{"formula": "tetragonal CuZn₂GaS₄", "sg": "I-4, tetragonal", "xc": "HSE06", "computed minimum vertical gap between the valence and conduction bands [eV]": 2.57, "computed band gap with SOC [eV]": 2.57}
{"formula": "C12H10Cl3P", "sg": "C2/c", "xc": "HSE06", "computed minimum vertical gap between the valence and conduction bands [eV]": 4.60, "computed band gap with SOC [eV]": 4.53}
{"formula": "Hg3Se2Br2", "sg": "C2/m", "xc": "HSE06", "computed minimum vertical gap between the valence and conduction bands [eV]": 2.61, "lab value": "band gap = 2.22 eV (direct)"}
{"formula": "BN", "sg": "F-43m", "xc": "HSE06", "computed minimum vertical gap between the valence and conduction bands [eV]": 10.65, "density ρ [g cm⁻³]": 3.54, "E_compound − E_competing phases [meV atom⁻¹]": 41, "lab value": "density = 3.487 g/cm³ (c-BN, 298 K); BN (hexagonal (layered), P63/mmc): smallest direct gap = 6.42 eV (film, 300 K, photocurrent excitation spectroscopy)"}
{"formula": "CsCuF6", "sg": "R-3m", "xc": "HSE06", "computed minimum vertical gap between the valence and conduction bands [eV]": 2.83, "computed band gap with SOC [eV]": 2.74}
{"formula": "Na2Hg3S4", "sg": "Pbca", "xc": "HSE06", "computed minimum vertical gap between the valence and conduction bands [eV]": 2.23, "computed band gap with SOC [eV]": 2.22, "computed minimum vertical band gap in the presence of SOC [eV]": 2.23}
{"formula": "hexagonal InAlS₂", "sg": "P6₃mc, hexagonal", "xc": "r2SCAN+rVV10", "computed minimum vertical gap between the valence and conduction bands [eV]": 2.21}
{"formula": "monoclinic NaAg₂GeF₈", "sg": "P2/m, monoclinic", "xc": "HSE06", "computed minimum vertical gap between the valence and conduction bands [eV]": 1.28}
{"formula": "monoclinic AgHgI", "sg": "Pm, monoclinic", "xc": "HSE06", "computed minimum vertical gap between the valence and conduction bands [eV]": 1.07, "computed band gap with SOC [eV]": 0.80, "computed minimum vertical band gap in the presence of SOC [eV]": 0.89}
{"formula": "La2HgI6", "sg": "P-31m", "xc": "HSE06", "computed minimum vertical gap between the valence and conduction bands [eV]": 2.77, "computed band gap with SOC [eV]": 2.41, "computed minimum vertical band gap in the presence of SOC [eV]": 2.73}
{"formula": "rhombohedral CsZn₂ScBr₈", "sg": "R-3, rhombohedral", "xc": "HSE06", "computed minimum vertical gap between the valence and conduction bands [eV]": 3.63, "computed band gap with SOC [eV]": 3.48}
{"formula": "PBrO4", "sg": "I-4", "xc": "HSE06", "computed minimum vertical gap between the valence and conduction bands [eV]": 4.11}
{"formula": "monoclinic NaPb₂LaI₈", "sg": "P2/m, monoclinic", "xc": "r2SCAN+rVV10", "computed minimum vertical gap between the valence and conduction bands [eV]": 2.86, "computed band gap with SOC [eV]": 2.25}
{"formula": "orthorhombic Mg₄NiMn₃O₈", "sg": "C222, orthorhombic", "xc": "r2SCAN+U", "computed minimum vertical gap between the valence and conduction bands [eV]": 2.53}
{"formula": "Cd3BeTe4", "sg": "P-43m", "xc": "HSE06", "computed minimum vertical gap between the valence and conduction bands [eV]": 2.10, "computed band gap with SOC [eV]": 1.80, "computed minimum vertical band gap in the presence of SOC [eV]": 1.80}
{"formula": "AgAlO2", "sg": "I-42d", "xc": "HSE06", "computed minimum vertical gap between the valence and conduction bands [eV]": 2.64}
{"formula": "monoclinic Pt₂HfO₆", "sg": "C2/m, monoclinic", "xc": "HSE06", "computed minimum vertical gap between the valence and conduction bands [eV]": 3.47, "density ρ [g cm⁻³]": 8.85}
{"formula": "alumotantite (AlTaO₄)", "xc": "HSE06", "computed minimum vertical gap between the valence and conduction bands [eV]": 5.05}
{"formula": "NaCoTiSe3", "sg": "P21/m", "xc": "HSE06", "computed minimum vertical gap between the valence and conduction bands [eV]": 0.96}
{"formula": "trigonal In₂GeSiSe₆", "sg": "P31m, trigonal", "xc": "HSE06", "computed minimum vertical gap between the valence and conduction bands [eV]": 1.94}
{"formula": "Mg2GeSe4", "sg": "Pnma", "xc": "r2SCAN", "computed minimum vertical gap between the valence and conduction bands [eV]": 2.00, "lab value": "band gap = 2.02 eV (orthorhombic, single crystal)"}
{"formula": "Bi2O2(TeO3)", "sg": "Aem2", "xc": "HSE06", "computed minimum vertical gap between the valence and conduction bands [eV]": 3.36, "computed band gap with SOC [eV]": 3.25, "lab value": "band gap = 3.21 eV"}
{"formula": "monoclinic CsTl₂OsCl₈", "sg": "P2/m, monoclinic", "xc": "HSE06", "computed minimum vertical gap between the valence and conduction bands [eV]": 0.86}
{"formula": "monoclinic Mg₃Ta₂O₈", "sg": "C2/c, monoclinic", "xc": "r2SCAN", "computed minimum vertical gap between the valence and conduction bands [eV]": 5.14}